Within PBEsol, rock salt CHf in #225 is found to have a volume of 12 Å³/atom.
In experiments on Cs2TiCl6 (Fm-3m), the volume is 29.64 Å³/atom (diffraction). Within r2SCAN, Cs2TiCl6 in Fm-3m is found to have a volume of 31 Å³/atom.
ClCsFI in #8 was studied in r2SCAN, where its volume equals 34 Å³/atom.
Within r²SCAN+rVV10, NaGaSe2 in I-42d is found to have a volume of 26 Å³/atom.